Simulation summary

Formula; Symmetry; System; Functional; Remark; Result; lab value
TiNbTa4; F-43m, cubic; at the lattice parameters of TiNbCr4; MACE-MPA-0 (machine-learned potential); -; minimum optical phonon frequency ω_min at the Γ point (imaginary modes negative) -84.05 cm^-1; -
LiSm2Ni2; P4/mbm, tetragonal; -; PBEsol; -; "density ρ 7.12 g/cm^3; signed distance to the hull of all other phases (positive above) 58 meV per atom; electronic density of states at the Fermi level N(E_F) 0.68 per eV per atom"; -
Ba3LaInO6(10-11); R-3c, rhombohedral; half a plane of BaLa termination above O; r2SCAN; -; computed E_g(surface) 2.36 eV; -
LiCeSi2; Pnma, orthorhombic; -; r2SCAN; -; ρλ along the worst axis 56.2 ×10⁻¹⁶ Ω m²; -
RbNiPu2S4; Cmcm, orthorhombic; -; r2SCAN; -; "mean Bader atomic volume of rubidium 26.1 Å³; mean Bader atomic volume of nickel 13.3 Å³; mean Bader atomic volume of plutonium 20.5 Å³; mean Bader atomic volume of sulfur 28.1 Å³"; -
MgZn3Cl8; C2; -; r2SCAN; -; "one-third of the trace of the high-frequency dielectric tensor 2.689; orientationally averaged refractive index in the long-wavelength limit 1.640"; -
ordered W0.5Mo0.5Se0.5S1.5; P3m1, trigonal; -; r2SCAN+rVV10; -; ΔE_f -0.89 eV per atom; -
SrNbNO2; P4mm, tetragonal; -; GW (G₀W₀@PBE); -; computed energy band gap 2.90 eV; SrNbNO2 (alloy, I4/mcm): band gap = 1.9 eV (optical absorption edge)
Nb2OF8; P2/c; -; r2SCAN+rVV10; -; "electron density-of-states effective mass 15 m_e; CB effective density of states at 300 K 1.5e+21 per cm³; gap to the next-higher conduction band 0.00 eV; hole effective mass 36 m_e; m_dh* 20 m_e; effective valence band density of states (300 K) 2.2e+21 per cm³"; -
Pb3SnS2Se2; R-3m, rhombohedral; -; MACE-MPA-0 (machine-learned potential); -; "elastic tensor component C44 33.80 GPa; Poisson's ratio (Hill) 0.294; longitudinal acoustic velocity (polycrystalline average) 3.285 km/s; speed of sound (shear waves, polycrystal) 1.773 km/s; θ_D from the mean sound velocity 193.8 K"; -
HfNbN2; P-3m1, trigonal; -; r2SCAN; -; "density ρ 11.18 g/cm^3; average distance from each atom to its closest neighbor 2.221 Å; a 3.056 Å; unit-cell edge length c 11.00 Å; Nb-site bond length averaged over the 6 nearest neighbours 2.230 Å"; -
Ag2CdSiSe4; Pmn21, orthorhombic; -; MS-PBEl; -; computed energy band gap 0.78 eV; -
LaY4Se5; R-3m; neutral Se vacancy (site 2 of 3), 30-atom cell; r2SCAN; -; "average outward breathing displacement of the defect's nearest neighbours -0.063 Å; maximum host-atom displacement 0.095 Å"; -
Ta3C2; R-3c, rhombohedral; -; r2SCAN; -; "Ta 5d partial density of states at the Fermi level per eV per Ta atom 0.66; C 2p partial density of states at the Fermi level per eV per C atom 0.17"; -
ordered BaIn2.5Al1.5; P-4m2, tetragonal; -0.75% isotropic strain within the (001) plane; PBEsol; doubtful; electronic DOS in a window of about ±0.2 eV centered on the Fermi energy 0.267 states/eV per atom; -
Co3Pt6CuNi2; C2/m, monoclinic; -; MACE-MPA-0 (machine-learned potential); -; "G_Hill 89.56 GPa; Young's modulus (Voigt–Reuss–Hill average) 236.7 GPa; highest Γ-point phonon frequency of the simulation cell 226.3 cm^-1; excess enthalpy over a mechanical mixture of R-3m CoPt2Cu and R-3m CoPt2Ni 9.589 meV per atom; Poisson's ratio (Hill) 0.322; longitudinal acoustic velocity (polycrystalline average) 4.706 km/s"; -
V3Al; Fm-3m; (110) surface, 8.5 Å film; vdW-DF-C09; -; computed energy band gap 0.00 eV; bulk V3Al (phase not stated): band gap = 0 eV (a metal, no gap)
CaLaCu2Si2; P-3m1, trigonal; -; r2SCAN; -; "plasma frequency 3.63 eV; square root of the mean-square Fermi velocity 5.66 ×10⁵ m/s; bulk resistivity × electron mean free path 22.9 ×10⁻¹⁶ Ω m²; min. plasma freq. 1.15 eV; largest intraband plasma frequency 4.37 eV; resistivity scaling figure of merit ρλ for the best axis 16.1 ×10⁻¹⁶ Ω m²"; -
Na2MnV2Se6; C2/m, monoclinic; -; r2SCAN; -; "mean net atomic charge of Na from Bader analysis 0.86 e; mean net atomic charge of Mn from Bader analysis 1.19 e; mean net atomic charge of V from Bader analysis 1.41 e; mean net atomic charge of Se from Bader analysis -0.95 e"; -
WTiSiC3; P3m1, trigonal; -; MACE-MPA-0 (machine-learned potential); -; ΔE_f 0.02 eV per atom; -
LaAlGe; I41md, tetragonal; -; r2SCAN; -; "imaginary part of the interband dielectric function at 3 eV 16; imaginary part of the interband dielectric function at 5 eV 10"; -
MnAl2Se3S; P1, triclinic; evaluated at temperature T = 600 K; r2SCAN; -; "median mean free path of heat carriers 52 nm; median phonon group velocity (heat-carrying modes) 2.5 km/s; τ_median of heat-conducting phonons 19 ps"; -
Rb2CoNp3O12; P1, triclinic; -; r2SCAN+U; -; "mean net atomic charge of Rb from Bader analysis 0.92 e; mean net atomic charge of Co from Bader analysis 1.80 e; mean net atomic charge of Np from Bader analysis 2.90 e; mean net atomic charge of O from Bader analysis -1.03 e"; -
ZrCo8Zn3; P3m1, trigonal; -; r2SCAN; -; "μ_0M 0.96 T; spin polarisation P(E_F) -62 %"; -
AgMnVCl6; P-31c, trigonal; -; r2SCAN+U; -; "valence band edge splitting ΔE_v between spin channels 0.51 eV; spin splitting between the conduction band edges 1.32 eV"; -
La6FeGe2S14; P3, trigonal; -; r2SCAN; -; "La 5d electron count per atom (filled states) 1.7; La 4f electron count per atom (filled states) 0.2; normalized first moment of the occupied La 4f projected density of states about the VBM -2.31 eV; Fe 3d electron count per atom (filled states) 6.3; normalized first moment of the occupied Fe 3d projected density of states about the VBM -3.19 eV; Ge 4s electron count per atom (filled states) 1.1"; -
Cu2GeS3; Imm2; Mg on Cu's site, in the growth that favours it most; r2SCAN with HSE06 band edges; further charges may be stable; defect formation energy with E_F halfway between the VBM and CBM 0.71 eV; -
Cu4Au3Zn2; P-1, triclinic; -; r2SCAN; -; "mean Bader atomic volume of copper 11.8 Å³; mean Bader atomic volume of gold 18.7 Å³; mean Bader atomic volume of zinc 11.6 Å³"; -
Ba8Al10O5(BO3)12; P-1, triclinic; F_{O}, Wyck. 2i, x/a = 0.06, y/b = 0.29, z/c = 0.87; r2SCAN with HSE06 band edges; -; "(+1/-1) defect level above the top of the valence band 4.69 eV; (+1/-1) defect level below the bottom of the conduction band 1.56 eV"; -
YIrAs; P-62m, hexagonal; -; r2SCAN; -; "CIE L* 73; a* 3; b* coordinate in CIELAB colour space 5; chroma C* 6"; -
CaPtGa2; Cmcm, orthorhombic; -; r2SCAN; -; magnetization M 0.00 μ_B/atom; -
LaZnPO; P4/nmm, tetragonal; C_{P}, in the growth environment that most promotes this defect; r2SCAN with HSE06 band edges; further charges may be stable; "E_f(q = 0, E_F = E_VBM) 2.88 eV; E_f(q = -1, E_F = E_VBM) 3.35 eV"; -